According to r2SCAN+rVV10, monoclinic sodium tetrafluoroantimonate (space group P2_1/c, monoclinic) has an E_above_hull of 0.0 meV atom⁻¹, a cohesion energy of 3.96 eV/atom, a density ρ of 4.17 g/cc and a formation energy with SOC of -2.710 eV/atom. Experimentally, it has a density of 3.83 g/cm³. According to HSE06 hybrid DFT, tetragonal Ga4GeSb2Te (space group I-42m, tetragonal) has a calculated E_g^dir of 0.83 eV and a calculated electronic band gap E_g with SOC included of 0.60 eV. At the r2SCAN meta-GGA level, orthorhombic Pd3BiSe (space group Imma, orthorhombic) shows a D(E_F) with spin-orbit interaction of 0.54 per eV per atom. According to HSE06 hybrid DFT, monoclinic praseodymium orthotantalate (space group P2_1/c, monoclinic) (remark: 4f levels left out) has a calculated bandgap of 5.2 eV. At the r2SCAN meta-GGA level, monoclinic K2TcO4 (space group C2/m, monoclinic) shows a highest spin moment in any atom-centred sphere of 0.40 μ_B. At the r2SCAN meta-GGA level, trigonal AgZnRhF6 (space group P-31c, trigonal) (remark: without LO-TO splitting) shows a maximum zone-center phonon frequency (no LO-TO splitting) of 551 cm⁻¹. At the r2SCAN meta-GGA level, monoclinic Cs2KTlF6 (space group C2/m, monoclinic) shows a Cs 5p PDOS per atom integrated over occupied states of 5.9, a normalized first moment of the occupied Cs 5p projected density of states about the VBM of -4.84 eV, a K 3p PDOS per atom integrated over occupied states of 6.0, a normalized first moment of the occupied K 3p projected density of states about the VBM of -9.36 eV, a Tl 6s PDOS per atom integrated over occupied states of 0.6 and a normalized first moment of the occupied Tl 6s projected density of states about the VBM of -4.13 eV. According to DFT (PBEsol), tetragonal TaV5Rh2 (space group P-4m2, tetragonal) (remark: doubtful: the average over energy may be far from the value at the Fermi level itself, and can even change the other way) has a density of states within about 0.2 eV of the Fermi energy of 0.818 states/eV per atom. According to r2SCAN+rVV10, cubic MgAl2O4 (100) on top of tetragonal ZnAl2Se4 (100) has a shortest film–substrate distance of 1.77 angstrom. According to r2SCAN+rVV10, amorphous Si0.125C0.787N0.088:H (20 at.% H, 2.733 g/cc) (remark: a learned potential made the glass; the glass is under strong stress) has a pressure of 14.2 GPa. According to r2SCAN meta-GGA, triclinic hilgardite (Ca2B5O9Cl·H2O) (space group P1, triclinic) (remark: signs depend on the cell's orientation) has a piezoelectric coefficient d31 of 2.1 pC/N, a piezoelectric coefficient d32 of 0.5 pC/N, a piezoelectric coefficient d33 of -6.6 pC/N, a piezoelectric coefficient d34 of -6.2 pC/N, a piezoelectric coefficient d35 of 1.2 pC/N and a piezoelectric coefficient d36 of 2.6 pC/N. At the r2SCAN+rVV10 level, tetragonal YBi2Cu2O4Se2 (space group I4/mmm, tetragonal) shows an enthalpy of formation of -1.6 eV/atom. According to DFT (PBEsol), SnGeSi6 (space group Pm) has a lowest optical phonon frequency at Γ (imaginary shown as negative) of 43.41 cm⁻¹. At the r2SCAN with HSE06 band edges level, a missing Zn atom in monoclinic La2ZnPtO6 (space group P2_1/c, monoclinic) (remark: further charges may be stable) shows a number of unpaired spins in charge state -1 of 1 and a number of unpaired spins in charge state -2 of 0.00. At the r2SCAN+rVV10 level, a (211)-oriented cubic cadmium polonide surface (space group F-43m, cubic) shows a surface energy γ of 0.4 J/m2. According to r2SCAN meta-GGA, Mg2CoCu3 (space group P-43m) has a density ρ of 5.92 g/cc, a cohesion energy of 3.36 eV/atom and an electronic density of states at the Fermi level N(E_F) of 0.456 per eV per atom. According to r2SCAN+rVV10, a (010)-oriented orthorhombic Cs2Mn3Te4 surface (space group Ibam, orthorhombic) (outermost layer Mn, subsurface CsTe2, from the bulk band edges) has a surface ionization potential (IP) of 5.2 eV. According to r2SCAN meta-GGA, orthorhombic BaRh3BAs (space group Cmcm, orthorhombic) has an enthalpy of formation of -0.6 eV/atom. According to r2SCAN meta-GGA, tetragonal Mn2AuGa (space group P4/mmm, tetragonal) has a K_0 of 106 GPa. According to HISS, K2TeSe3 (space group Cc) (on the lattice of K2TeS3) has a calculated minimum direct energy gap of 2.835 eV. According to r2SCAN meta-GGA, LaSF (space group P4/nmm) has a pressure coefficient dω/dp of the highest optical phonon of 4.7 cm-1/GPa, a Grüneisen parameter γ_i of the highest-wavenumber mode of 1.36, a lowest mode Grüneisen constant from 50 cm-1 upwards of 1.36 and a bulk modulus of 99 GPa. At the r2SCAN meta-GGA level, hexagonal scandium trifluoride (space group P6/mmm, hexagonal) shows a high-frequency relative permittivity of 2.01, an ionic permittivity of 4.62, an optical refractive index of 1.42, a double refraction of 0.009, a sub-gap reflectivity R of 0.030 and an electronic contribution to the polarizability of 4.29 Å³ per formula unit. Experimentally, ScF3 (Pm-3m) has a refractive index of 1.4 (single crystal, refractometry at 589 nm). At the r2SCAN+U+rVV10 shifted to the HSE06 gap level, triclinic C7H10CoN2O11 (space group P-1, triclinic) shows a calculated onset energy in excess of the band gap E_g of 0.01 eV, an energy at which direct absorption first reaches 10 per micrometre of 2.54 eV, a direct contribution to the absorption coefficient at 589 nm of 0.00 per μm and a η_max of an ideal 0.5 μm thick solar cell (direct transitions only) of 12.8 %. At the r2SCAN+rVV10 level, orthorhombic Cr3C2 (001) on top of tetragonal BaWO4 (001) shows a shortest film–substrate distance of 1.97 angstrom and a dipole potential step across the interface of 1.28 eV.